We ran HSE06+D3 on LaCuOS (P4/nmm) and found that its calculated minimum direct energy gap is 2.88 eV. When LaCuOS (P4/nmm) is measured, the band gap is 3.1 eV (ZrCuSiAs type, direct). We ran HSE06 on La3Ga3Al2SnO14 (P321) and found that its calculated minimum direct energy gap is 5.65 eV, its calculated band-gap energy (incl. SOC) is 5.51 eV and its calculated minimum vertical band gap in the presence of SOC is 5.65 eV. We ran HSE06 on γ-CsPbI3 (Pnma) and found that its calculated minimum direct energy gap is 2.30 eV. When ordered Zr0.5Ti0.5O2 (P2/c) is calculated with GW (G₀W₀@r²SCAN), the calculated minimum direct energy gap is 5.30 eV, the quasiparticle weight at the valence band maximum is 0.75, the renormalisation factor Z at the conduction-band minimum is 0.75, the calculated band-gap energy (incl. SOC) is 4.96 eV and the calculated minimum vertical band gap in the presence of SOC is 5.30 eV. As measured, Zr0.5Ti0.5O2 (alloy, Pbcn) has a band gap of 3.65 eV (diffuse reflectance at room temperature).